{"formula": "CsYCdSe3", "sg": "#63", "case": "conduction electrons", "xc": "HSE06 with spin–orbit coupling", "highest power factor over relaxation time (with a coefficient of at least 100 microvolt per K, 300 K) [×10¹⁰ W/(m K² s)]": 6.8, "highest power factor over relaxation time (with a coefficient of at least 100 microvolt per K, 600 K) [×10¹⁰ W/(m K² s)]": 22}
{"formula": "a-Hf2Si2N2O5", "case": "copper at an interstitial site (Cu_i), mean over sites", "xc": "HSE06 hybrid DFT", "remark": "this method failed its lab check in oxides; a learned potential made the glass", "transition level above valence band (+1/-1) [eV]": 3.27, "transition level below conduction band (+1/-1) [eV]": 1.12}
{"formula": "P-6m2 GaSe (0001) grown on P63/mmc Al5C3N (0001)", "xc": "r2SCAN+rVV10", "work of separation [J/m²]": 0.308, "shortest distance across [Å]": 3.29, "interface dipole [eV]": 0.00489}
{"formula": "GaAl5", "sg": "#65", "xc": "r2SCAN meta-GGA", "elastic constant (C44) [GPa]": 30.4, "elastic constant (C55) [GPa]": 34.0, "elastic constant (C66) [GPa]": 34.6}
{"formula": "MgHg2CdSe4", "sg": "#121", "xc": "HSE06 hybrid DFT", "calculated band gap [eV]": 1.1}
{"formula": "Sr2Ga2O5", "sg": "Pbca", "xc": "HSE06 hybrid DFT", "calculated least direct gap [eV]": 4.82}
{"formula": "P63/mmc NbSe2 (0001) grown on Fm-3m HfO2 (111)", "xc": "r2SCAN+rVV10", "remark": "this method failed a lab check: work of separation", "work of separation [J/m²]": 0.508}
{"formula": "a-Si4N2O5", "case": "hydrogen at the nitrogen position (HN), mean over sites, Fermi level at the valence band's top, against H2 molecules and N2 molecules", "xc": "HSE06 hybrid DFT", "remark": "this method failed its lab check in oxides; a learned potential made the glass; HSE06 spreads holes too much in silica; a lower structure may be missing", "formation energy (charge +2) [eV]": -0.38, "formation energy (charge +1) [eV]": 1.72, "formation energy (charge 0) [eV]": 3.35}
{"formula": "YMgPt2", "sg": "#123", "xc": "r2SCAN meta-GGA", "plasma frequency [eV]": 6.54, "rms Fermi velocity [×10⁵ m/s]": 9.14, "resistivity times mean free path [×10⁻¹⁶ Ω m²]": 11.1, "lowest plasma frequency [eV]": 5.76, "highest plasma frequency [eV]": 6.90, "resistivity times mean free path along best axis [×10⁻¹⁶ Ω m²]": 10.1}
{"formula": "CrFe3Ir12", "sg": "#123", "xc": "r2SCAN meta-GGA", "sizes of spin moments (with spin-orbit coupling, Cr) [μB]": 2.19, "sizes of spin moments (with spin-orbit coupling, Fe) [μB]": 3.19, "net spin moment (with spin-orbit coupling) [μB per formula unit]": 2.44}
{"formula": "a-GeAsSe (atomic ratio Ge:As:Se = 23:17:60)", "xc": "r2SCAN+rVV10", "remark": "a learned potential made the glass; this method failed its lab check; its conductivities tend to be low", "Allen-Feldman thermal conductivity (600 K) [W/(m K)]": 0.151}
{"formula": "Fm-3m K2PtCl6(100) on P4/mmm K2PdCl4(001)", "xc": "r2SCAN+rVV10", "work of separation [J/m²]": 0.590, "shortest distance across [Å]": 3.25, "interface dipole [eV]": 0.722}
{"formula": "Mn2VF6", "sg": "#136", "xc": "r2SCAN with spin–orbit coupling", "orbital moments (spins along c, V) [μB]": -0.026, "orbital moments (spins along a, V) [μB]": -0.027}
{"formula": "BaMgAg2Ta2O8", "sg": "#147", "xc": "DFT (PBEsol)", "lowest optical phonon at the zone centre (negative if imaginary) [cm⁻¹]": -41.37, "mean electronic relative permittivity": 4.406, "long-wavelength refractive index (mean over directions)": 2.099, "birefringence (extraordinary less ordinary index)": 0.097}
{"formula": "Ra2SeS", "sg": "#166", "xc": "r2SCAN+rVV10", "energy above hull [meV/atom]": 4, "cohesive energy [eV/atom]": 4.55, "density [g/cm³]": 6.23, "formation energy with spin-orbit coupling [eV/atom]": -2.266}
{"formula": "WMo2Se4Te2", "sg": "#8", "case": "atomically thin sheet, 2 layers", "xc": "rev-vdW-DF2", "remark": "doubtful", "surface ionization energy [eV]": 5.6}
{"formula": "CaYMgZn", "sg": "P4mm", "xc": "r2SCAN meta-GGA", "unscreened plasma energy of free electrons [eV]": 3.90, "least unscreened plasma energy over polarisations [eV]": 3.80, "lowest plasmon [eV]": 11.56, "plasmonic quality −ε1/ε2 at 633 nm": 0.33, "sunlight absorbed by an opaque piece [%]": 40, "daylight through a 10 nm film [%]": 35}
{"formula": "Sr2Sn", "sg": "#62", "case": "lanthanum at the strontium position (LaSr), site 4c at 0.15 0.25 0.57", "xc": "r2SCAN with HSE06 band edges", "transition level above valence band (+1/0) [eV]": 0.58, "transition level below conduction band (+1/0) [eV]": 0.01}
{"formula": "Y2VZnN", "sg": "#123", "xc": "r2SCAN meta-GGA", "mean interband ε2 from 800 to 2500 nm": 21}
{"formula": "YNiAlGa", "sg": "Cmc21", "xc": "PET-OMat-S (machine-learned potential)", "shear modulus (Hill average) [GPa]": 48.32, "Young's modulus (Hill average) [GPa]": 122.7, "Poisson's ratio (Hill average)": 0.270, "longitudinal speed of sound in a polycrystal [km/s]": 5.154, "transverse speed of sound in a polycrystal [km/s]": 2.894, "elastic Debye temperature [K]": 368.7}
{"formula": "La3Ni2N3P2 (100)", "sg": "#139", "case": "3.8 Å film", "xc": "DFT (PBEsol)", "work function [eV]": 2.4}
{"formula": "Li3TaSeS3", "sg": "#160", "xc": "r2SCAN+rVV10", "electrons per atom (filled shells, Ta 5d)": 3.8, "electrons per atom (filled shells, Se 4p)": 4.7, "band centre from the valence band top (filled shells, Se 4p) [eV]": -0.97, "electrons per atom (filled shells, S 3p)": 4.8, "band centre from the valence band top (filled shells, S 3p) [eV]": -1.53}
{"formula": "FeNi2Se4", "sg": "#12", "case": "spins 120° spiral", "xc": "DFT-LDA", "density of states within about 0.4 eV of the Fermi level [states/eV per atom]": 0.842, "largest spin moment on one atom [μB]": 0.144}
{"formula": "alpha-lithium aluminium oxide", "sg": "#166", "experiment": "LiAlO2 (P41212): volume 10.52 Å³/atom (diffraction)", "xc": "r2SCAN+rVV10", "volume [Å³ per atom]": 8}